1. orthorhombic cesium (space group Cmcm, no. 63): DFT-r2SCAN volume 124.5 Å³ per atom [measured: Cs (Im-3m): volume 111.66 Å³/atom (78 K, diffraction)]